L12 TiIr3 [Pm-3m, cubic]; PBEsol; mean linear expansion coefficient α at 300 K: 6.565 10⁻⁶/K; overall Grueneisen parameter (T = 300 K): 2.286; heat capacity Cp at 300 K: 97.36 J/(mol K); S_298.15: 130.68 J/(mol K)
Ba1 Si8 Sr3 [R32, rhombohedral]; PET-OMAD-S (machine-learned potential); mean linear expansion coefficient α at 300 K: 10.62 10⁻⁶/K; overall Grueneisen parameter (T = 300 K): 1.123; heat capacity Cp at 300 K: 273.7 J/(mol K); S_298.15: 364.2 J/(mol K)
rhombohedral germanium telluride (GeTe); PET-OMAD-S (machine-learned potential); mean linear expansion coefficient α at 300 K: 14.77 10⁻⁶/K; overall Grueneisen parameter (T = 300 K): 1.102; heat capacity Cp at 300 K: 49.42 J/(mol K); S_298.15: 87.04 J/(mol K); vs measured: linear thermal expansion coefficient 23 10⁻⁶/K (298 K), heat capacity 52.51 J/(mol K) (298 K), standard entropy 89.956 J/(mol K) (298 K)
La3 Y1 [Pm-3m, cubic]; PBEsol; mean linear expansion coefficient α at 300 K: 7.029 10⁻⁶/K; overall Grueneisen parameter (T = 300 K): 0.535; heat capacity Cp at 300 K: 103.12 J/(mol K); S_298.15: 214.88 J/(mol K)
Al2 Ru3 Ti1 [P-3m1, trigonal]; PET-OMAD-S (machine-learned potential); mean linear expansion coefficient α at 300 K: 8.036 10⁻⁶/K; overall Grueneisen parameter (T = 300 K): 1.761; heat capacity Cp at 300 K: 136.50 J/(mol K); S_298.15: 157.50 J/(mol K)
scheelite-type calcium molybdate (CaMoO4); r2SCAN; mean linear expansion coefficient α at 300 K: 11.64 10⁻⁶/K; overall Grueneisen parameter (T = 300 K): 1.241; heat capacity Cp at 300 K: 113.76 J/(mol K); S_298.15: 118.62 J/(mol K); vs measured: linear thermal expansion coefficient 15.9 10⁻⁶/K (scheelite, polycrystal, 298 to 1123 K, dilatometry), Grüneisen parameter 0.884 (293 K, Hill average from single-crystal elastic constants), heat capacity 115 J/(mol K) (298.15 K, low-temperature calorimetry), standard entropy 122.6 J/(mol K) (298.15 K, evaluated compilation)
CsCl-type InLa [Pm-3m, cubic]; r2SCAN; mean linear expansion coefficient α at 300 K: 10.17 10⁻⁶/K; overall Grueneisen parameter (T = 300 K): 1.166; heat capacity Cp at 300 K: 50.34 J/(mol K); S_298.15: 99.98 J/(mol K)
Ag4 Sc3 Y1 [Im-3m, cubic]; PBEsol; mean linear expansion coefficient α at 300 K: 14.31 10⁻⁶/K; overall Grueneisen parameter (T = 300 K): 1.830; heat capacity Cp at 300 K: 202.88 J/(mol K); S_298.15: 347.52 J/(mol K)
CaMg [Cmmm]; PET-OMAD-S (machine-learned potential); mean linear expansion coefficient α at 300 K: 23.50 10⁻⁶/K; overall Grueneisen parameter (T = 300 K): 1.354; heat capacity Cp at 300 K: 49.30 J/(mol K); S_298.15: 73.60 J/(mol K)
chalcopyrite CdGeP2 [I-42d]; PBEsol; mean linear expansion coefficient α at 300 K: 5.010 10⁻⁶/K; overall Grueneisen parameter (T = 300 K): 0.663; heat capacity Cp at 300 K: 89.40 J/(mol K); S_298.15: 121.72 J/(mol K); vs measured: linear thermal expansion coefficient 3.2 10⁻⁶/K (300 K), standard entropy 135.6 J/(mol K)
zinc blende magnesium selenide (MgSe); PBEsol; mean linear expansion coefficient α at 300 K: 4.766 10⁻⁶/K; overall Grueneisen parameter (T = 300 K): 0.472; heat capacity Cp at 300 K: 46.06 J/(mol K); S_298.15: 66.22 J/(mol K); vs measured: MgSe (rock salt, Fm-3m): heat capacity 47.98 J/(mol K) (298 K), standard entropy 62.76 J/(mol K) (298 K)
As4 Cd1 Mg1 Si2 [I-4, tetragonal]; r2SCAN; mean linear expansion coefficient α at 300 K: 4.906 10⁻⁶/K; overall Grueneisen parameter (T = 300 K): 0.630; heat capacity Cp at 300 K: 179.76 J/(mol K); S_298.15: 245.28 J/(mol K)
chalcopyrite MgSnP2; PBEsol; mean linear expansion coefficient α at 300 K: 3.247 10⁻⁶/K; overall Grueneisen parameter (T = 300 K): 0.398; heat capacity Cp at 300 K: 88.92 J/(mol K); S_298.15: 115.72 J/(mol K)
Ir1 Nb6 Sn1 [Pm-3, cubic]; PBEsol; mean linear expansion coefficient α at 300 K: 6.875 10⁻⁶/K; overall Grueneisen parameter (T = 300 K): 1.804; heat capacity Cp at 300 K: 197.76 J/(mol K); S_298.15: 277.12 J/(mol K)
B2 ScRu; PBEsol; mean linear expansion coefficient α at 300 K: 8.944 10⁻⁶/K; overall Grueneisen parameter (T = 300 K): 1.682; heat capacity Cp at 300 K: 48.52 J/(mol K); S_298.15: 63.20 J/(mol K)
Ag2 Al2 S3 Se1 [C2, monoclinic]; r2SCAN; mean linear expansion coefficient α at 300 K: 5.915 10⁻⁶/K; overall Grueneisen parameter (T = 300 K): 0.711; heat capacity Cp at 300 K: 178.24 J/(mol K); S_298.15: 262.96 J/(mol K)
osmium (Os) [P63/mmc, hexagonal]; PET-OMAD-S (machine-learned potential); mean linear expansion coefficient α at 300 K: 4.017 10⁻⁶/K; overall Grueneisen parameter (T = 300 K): 1.642; heat capacity Cp at 300 K: 23.68 J/(mol K); S_298.15: 31.18 J/(mol K); vs measured: linear thermal expansion coefficient 4.68 10⁻⁶/K (hcp), Grüneisen parameter 2 (close-packed), heat capacity 24.7 J/(mol K) (300 K), standard entropy 32.6 J/(mol K) (hcp, 298 K)
NiPd2Sn [P4/mmm]; PET-OMAD-S (machine-learned potential); mean linear expansion coefficient α at 300 K: 13.20 10⁻⁶/K; overall Grueneisen parameter (T = 300 K): 2.459; heat capacity Cp at 300 K: 98.48 J/(mol K); S_298.15: 145.56 J/(mol K)
As1 Mo3 P2 [R32, rhombohedral]; PET-OMAD-S (machine-learned potential); mean linear expansion coefficient α at 300 K: 6.660 10⁻⁶/K; overall Grueneisen parameter (T = 300 K): 1.613; heat capacity Cp at 300 K: 132.00 J/(mol K); S_298.15: 139.86 J/(mol K)
wolframite-type scandium tantalate (ScTaO4) [P2/c, monoclinic]; PET-OMAD-S (machine-learned potential); mean linear expansion coefficient α at 300 K: 4.089 10⁻⁶/K; overall Grueneisen parameter (T = 300 K): 0.790; heat capacity Cp at 300 K: 113.58 J/(mol K); S_298.15: 108.72 J/(mol K)
CsCl-type cesium iodide (CsI), at 2 GPa; PET-OMAD-S (machine-learned potential); mean linear expansion coefficient α at 300 K: 29.61 10⁻⁶/K; overall Grueneisen parameter (T = 300 K): 1.925; heat capacity Cp at 300 K: 52.04 J/(mol K); S_298.15: 113.42 J/(mol K); vs measured: CsI (CsCl type, Pm-3m) at ambient pressure: Grüneisen parameter 1.94 (286 K, from expansion, bulk modulus and heat capacity, ultrasonic pulse); CsI (Pm-3m) at ambient pressure: linear thermal expansion coefficient 50 10⁻⁶/K (298 to 323 K), heat capacity 52.8 J/(mol K) (298 K), standard entropy 123.1 J/(mol K) (298 K)
F3 H5 Sr4 [P-43m, cubic]; r2SCAN; mean linear expansion coefficient α at 300 K: 15.17 10⁻⁶/K; overall Grueneisen parameter (T = 300 K): 1.342; heat capacity Cp at 300 K: 204.8 J/(mol K); S_298.15: 241.1 J/(mol K)
L12 Ni3Sn [Pm-3m, cubic]; PBEsol; mean linear expansion coefficient α at 300 K: 11.69 10⁻⁶/K; overall Grueneisen parameter (T = 300 K): 2.095; heat capacity Cp at 300 K: 97.04 J/(mol K); S_298.15: 124.28 J/(mol K); vs measured: Ni3Sn (P63/mmc): heat capacity 23.821 cal/(mol K) (298 K); Ni3Sn (β'): standard entropy 131.4 J/(mol K) (298 K)
AlInN2 [P-4m2]; r2SCAN; mean linear expansion coefficient α at 300 K: 3.475 10⁻⁶/K; overall Grueneisen parameter (T = 300 K): 0.804; heat capacity Cp at 300 K: 69.52 J/(mol K); S_298.15: 63.44 J/(mol K)
rock salt yttrium antimonide (YSb); r2SCAN; mean linear expansion coefficient α at 300 K: 10.35 10⁻⁶/K; overall Grueneisen parameter (T = 300 K): 1.469; heat capacity Cp at 300 K: 48.94 J/(mol K); S_298.15: 78.24 J/(mol K)
K4Li4SeS3 [I4mm]; PET-OMAD-S (machine-learned potential); mean linear expansion coefficient α at 300 K: 27.26 10⁻⁶/K; overall Grueneisen parameter (T = 300 K): 1.308; heat capacity Cp at 300 K: 282.2 J/(mol K); S_298.15: 369.6 J/(mol K)
In4BiN3 [P-43m]; PET-OMAD-S (machine-learned potential); mean linear expansion coefficient α at 300 K: 4.962 10⁻⁶/K; overall Grueneisen parameter (T = 300 K): 0.716; heat capacity Cp at 300 K: 176.56 J/(mol K); S_298.15: 257.52 J/(mol K)
digallium pentatelluride (Ga2Te5) [I4/m, tetragonal]; r2SCAN; mean linear expansion coefficient α at 300 K: 13.55 10⁻⁶/K; basal-plane linear expansion coefficient α⊥ at 300 K: 16.01 10⁻⁶/K; linear thermal expansivity along c at 300 K: 8.636 10⁻⁶/K; overall Grueneisen parameter (T = 300 K): 0.592; heat capacity Cp at 300 K: 170.38 J/(mol K); S_298.15: 307.30 J/(mol K)
N3 Ta1 W2 [R32, rhombohedral]; PET-OMAD-S (machine-learned potential); mean linear expansion coefficient α at 300 K: 6.131 10⁻⁶/K; overall Grueneisen parameter (T = 300 K): 1.991; heat capacity Cp at 300 K: 121.20 J/(mol K); S_298.15: 126.36 J/(mol K)
half-Heusler MgCuSb; PET-OMAD-S (machine-learned potential); mean linear expansion coefficient α at 300 K: 17.51 10⁻⁶/K; overall Grueneisen parameter (T = 300 K): 1.780; heat capacity Cp at 300 K: 72.96 J/(mol K); S_298.15: 103.44 J/(mol K)
Cu2 Ga1 In1 S4 [I-4, tetragonal]; r2SCAN; mean linear expansion coefficient α at 300 K: 8.471 10⁻⁶/K; overall Grueneisen parameter (T = 300 K): 1.087; heat capacity Cp at 300 K: 182.72 J/(mol K); S_298.15: 251.60 J/(mol K)
K7 Na1 Se4 [P-43m, cubic]; PET-OMAD-S (machine-learned potential); mean linear expansion coefficient α at 300 K: 33.80 10⁻⁶/K; overall Grueneisen parameter (T = 300 K): 1.611; heat capacity Cp at 300 K: 307.2 J/(mol K); S_298.15: 534.5 J/(mol K)